Calculations on ZnTe (P6422) with HSE06 hybrid DFT yield a calculated largest gap near E_F of 1.341 eV and a calculated E_LUMO − E_HOMO of 1.341 eV. As measured, ZnTe (F-43m) has a band gap of 2.26 eV. Calculations on Pt2Y3La (Pmc21) with r2SCAN meta-GGA yield an imaginary part of the interband dielectric function at 3 eV of 7.7 and an imaginary part of the interband dielectric function at 5 eV of 10. Calculations on Cu2PO4 (P-1) with HSE06 hybrid DFT yield a maximum hole effective mass over all directions of 45 m_0, a DOS effective mass m*_DOS (holes) of 7.2 m_0 and a N_V (300 K) of 4.8e+20 cm⁻³. Calculations on V3Ni2CuCa2O12 (Iba2) with Boltzmann equation in r²SCAN+U yield an off-diagonal share of the phonon thermal conductivity at 300 K (Hubbard-corrected r2SCAN) of 40 % and a mode-averaged phonon linewidth normalized by frequency at 300 K in r2SCAN with a Hubbard U correction of 2.7 %. With r²SCAN+rVV10, we obtain for RbCsGeI4 (I4mm) a density of states effective mass for electrons of 0.89 m_0, a N_c at 300 K of 2.1e+19 cm⁻³, a CB1–CB2 separation of 0.00 eV, a hole effective mass of 0.13 m_0, a DOS effective mass m*_DOS (holes) of 0.51 m_0 and a N_V (300 K) of 9.1e+18 cm⁻³. With r2SCAN meta-GGA, we obtain for MgAg5SbO6 (P-31c) (T/K = 300) a grain-interior phonon thermal conductivity parallel to a at 100 nm grain size of 1.6 W m⁻¹ K⁻¹, a κ_L ∥ b (within one 100 nm grain) of 1.6 W m⁻¹ K⁻¹ and a κ_L along c in a single 100 nm grain of 2.7 W m⁻¹ K⁻¹. With r²SCAN+U+rVV10, we obtain for CdCu2Cs3Cl9 (C2/m) a V_zz(Cu) of -18.0 ×10²¹ V/m², an EFG asymmetry parameter η at the Cu site of 0.03, a Cu NQCC (absolute value) of 95.9 MHz, a max. NQR freq. (Cu) of 47.9 MHz, a V_zz(Cd) of -14.7 ×10²¹ V/m² and an EFG asymmetry parameter η at the Cd site of 0.10. Calculations on Ta2CrCo (Fm-3m) with GAM yield a lowest zone-center optical phonon frequency (negative if imaginary) of 167.9 1/cm.